First-principles data

calcium lanthanum cobalt arsenide (CaLaCo4As4) (P4/mmm, #123), (101) face, 3.7 Å thick film; HSE; electronic density of states near the Fermi level (within about 0.2 eV) 0.207 states/eV per atom; spin polarization ratio near the Fermi energy 4.49 %; largest single-site spin moment (m_max) 1.732 μB
beta-vanadium(V) oxide, +2.4% [100] uniaxial strain, lateral dimensions fixed; r²SCAN+D3(BJ); computed minimum direct band gap 2.152 eV; vs expt.: unstrained V2O5 (Pmmn): smallest direct gap = 2.3 eV (powder, diffuse reflectance)
Mn-Au-Al compound MnAu2Al (Pmmm, #47), at the lattice parameters of MnAu2Ga; HISS; electronic density of states near the Fermi level (within about 0.4 eV) 0.263 states/eV per atom; largest single-site spin moment (m_max) 4.465 μB
Ba6Te3Se2S (C2/m, #12), 300 K; r²SCAN+rVV10; wavenumber below which modes carry 50% of the heat in a polycrystal with 100 nm grains 48 1/cm; wavenumber below which modes carry 90% of the heat in a polycrystal with 100 nm grains 86 1/cm
CdAlInS4 (I-4); HSE; ρ 3.622 g/cm³; mean nearest-neighbor separation 2.355 Å; unit-cell parameter a 7.416 Å; c 6.377 Å; average distance from In to its 4 nearest neighbors 2.485 Å; average distance from Al to its 4 nearest neighbors 2.274 Å
Eu3WO6Cl3 (P63/m); r²SCAN; magnetic moment per atom 0.0 μ_B/atom
NdN(100)/GaAs(100); r²SCAN+rVV10; work per unit area to separate the interface into two free surfaces 1.16 J/m^2; minimum distance across the interface d_min 1.96 Å; interface dipole -2.10 eV
Ga2CrTeO8 (Cmmm, #65), +2.4% biaxial strain in (001), no Poisson relaxation; PBEsol+DMFT; computed VBM–CBM gap 0.0 eV
titanium platinum germanide (TiPt5Ge) (P4/mmm, #123); r²SCAN; volume 16 Å³/atom
Ni-Rh-Ga compound Ni2RhGa (I-4m2, #119); r²SCAN; electric field gradient (EFG) V_zz at rhodium nuclei 2.91 ×10²¹ V/m²; electric field gradient asymmetry η at the rhodium nucleus 0.00; electric field gradient (EFG) V_zz at gallium nuclei -1.76 ×10²¹ V/m²; electric field gradient asymmetry η at the gallium nucleus 0.00; size of the Ga NMR quadrupolar coupling C_Q 7.28 MHz; frequency of the uppermost Ga NQR line 3.64 MHz
lithium tungstate(IV); HSE; computed smallest direct gap 5.37 eV
Na-Ba-Cd compound NaBa4Cd3 (Pmmm, #47), (112) face; r²SCAN; work function 2.5 eV